Formula  Space group  Theory  Result  measured
alpha-chromium(III) oxide  -  rev-vdW-DF2  C33 334 GPa; C44 146 GPa; C66 87.4 GPa  C33 362 GPa (single crystal), C44 159 GPa (single crystal)
BeMgO2  I-42d  GGA-PBEsol  C33 157.3 GPa; C44 126.8 GPa; Voigt-Reuss-Hill Poisson ratio ν_VRH 0.310; longitudinal wave velocity of the polycrystalline aggregate 9.144 km s⁻¹; transverse sound velocity v_t of the polycrystalline aggregate 4.795 km s⁻¹; θ_D^el 765.7 K  -
SrBe2PAs  I4mm  GGA-PBEsol  C33 122.6 GPa; C44 25.13 GPa; Voigt-Reuss-Hill Poisson ratio ν_VRH 0.274; longitudinal wave velocity of the polycrystalline aggregate 5.434 km s⁻¹; transverse sound velocity v_t of the polycrystalline aggregate 3.032 km s⁻¹; θ_D^el 389.3 K  -
Hf2TiVN  P4/mmm, no. 123  GGA-PBEsol  C33 299.0 GPa; C44 102.3 GPa; direction-averaged Drude plasma frequency 4.005 eV; intraband plasma energy for polarisation parallel to the basal plane 3.995 eV; intraband plasma energy for polarisation parallel to the c axis 4.023 eV; orientationally averaged ρλ figure of merit 10.71 10⁻¹⁶ Ω m²  -
Ba2ZnAgN  P4/mmm, no. 123  GGA-PBEsol  C33 93.90 GPa; C44 24.18 GPa; direction-averaged Drude plasma frequency 4.633 eV; intraband plasma energy for polarisation parallel to the basal plane 3.882 eV; intraband plasma energy for polarisation parallel to the c axis 5.851 eV; orientationally averaged ρλ figure of merit 13.92 10⁻¹⁶ Ω m²  -
c-indium(III) oxide  -  r2SCANh  C33 264 GPa; C44 68.2 GPa; C66 68.2 GPa  -
AgCu2AsSe4  I-42m  r²SCAN  C33 74.18 GPa; C44 26.02 GPa; Voigt-Reuss-Hill Poisson ratio ν_VRH 0.355; longitudinal wave velocity of the polycrystalline aggregate 3.970 km s⁻¹; transverse sound velocity v_t of the polycrystalline aggregate 1.880 km s⁻¹; θ_D^el 222.2 K  -
ordered Si0.5Sn0.5  P63mc, no. 186  LDA  C33 135.8 GPa; C44 33.62 GPa; Voigt-Reuss-Hill Poisson ratio ν_VRH 0.241; empirically predicted hardness H_V 6.050 GPa; longitudinal wave velocity of the polycrystalline aggregate 5.060 km s⁻¹; transverse sound velocity v_t of the polycrystalline aggregate 2.955 km s⁻¹  -
Rh2CoAl4  P4/mmm, no. 123  GGA-PBEsol  C33 263.0 GPa; C44 78.27 GPa; Voigt-Reuss-Hill Poisson ratio ν_VRH 0.317; longitudinal wave velocity of the polycrystalline aggregate 6.418 km s⁻¹; transverse sound velocity v_t of the polycrystalline aggregate 3.320 km s⁻¹; θ_D^el 459.1 K  -
Na2GaAlO4  I-4  GGA-PBEsol  C33 69.70 GPa; C44 58.07 GPa; Voigt-Reuss-Hill Poisson ratio ν_VRH 0.301; longitudinal wave velocity of the polycrystalline aggregate 5.973 km s⁻¹; transverse sound velocity v_t of the polycrystalline aggregate 3.185 km s⁻¹; θ_D^el 455.5 K  -
Sr2CaSbCl3  P4/mmm  GGA-PBEsol  C33 89.73 GPa; C44 13.59 GPa; Γ-point frequency of the computational cell's topmost phonon branch 239.7 cm-1; Voigt-Reuss-Hill Poisson ratio ν_VRH 0.239; longitudinal wave velocity of the polycrystalline aggregate 4.239 km s⁻¹; transverse sound velocity v_t of the polycrystalline aggregate 2.481 km s⁻¹  -
wolframite-type magnesium tungsten oxide  -  MS2  C33 295 GPa; C44 77.0 GPa; C66 46.2 GPa  -